Lu$_{2}$AsBi (space group R-3m, no. 166), (0001) in-plane biaxial strain of +2.4%, no out-of-plane cell relaxation by CHGNet 0.3.0 (machine-learned potential) => lowest optical phonon frequency at Γ (imaginary shown as negative) 30.43 cm^-1
Sr$_{2}$Ni$_{2}$Ir (space group C2/c, no. 15) by r2SCAN => N(E$_{F}$) including spin-orbit coupling 0.53 per eV per atom
MgAl$_{2}$S$_{4}$ (space group Fd-3m, no. 227) by r2SCAN => cell volume per atom 18.8 Å³/atom; vs lab value: MgAl2S4 (Pnma): volume 19.10 Å³/atom (diffraction)
ordered Cd$_{0.25}$Hg$_{0.25}$Zn$_{0.5}$Te (space group P-42m, no. 111) by Stillinger-Weber (force field) => Hill-averaged shear modulus G$_{H}$ 18.29 GPa, polycrystalline Young's modulus (Hill) 48.63 GPa, C11 67.94 GPa, C12 40.70 GPa, C13 36.32 GPa, C33 64.98 GPa
TiTaCrIr (space group F-43m, no. 216) by r2SCAN => Fermi-level DOS projected onto Ti 3d orbitals (per eV per Ti atom) 0.16, Fermi-level DOS projected onto Ta 5d orbitals (per eV per Ta atom) 0.13, Fermi-level DOS projected onto Cr 3d orbitals (per eV per Cr atom) 0.27, Fermi-level DOS projected onto Ir 5d orbitals (per eV per Ir atom) 0.053
CaCl2-type PtO$_{2}$ by r²SCAN with the gap of HSE06, with independent particles => film extinction coefficient at 365 nm 1.02, refractive index n of the film at 365 nm 2.67
EuAuGe (space group P-6m2, no. 187) by LDA (VWN) (remark: doubtful) => electronic density of states near the Fermi level (within about 0.2 eV) 1.223 states/eV per atom
SiS$_{2}$ (space group C2, no. 5) by r²SCAN+rVV10 => E above hull 75 meV per atom, cohesive energy E$_{c}$ 4.33 eV atom⁻¹, mass per unit volume 2.01 g/cc; vs lab value: SiS2 (Ibam): cohesive energy 4.21 eV per atom (heats of formation); SiS2 (orthorhombic, Ibam): density 2.02 g/cm³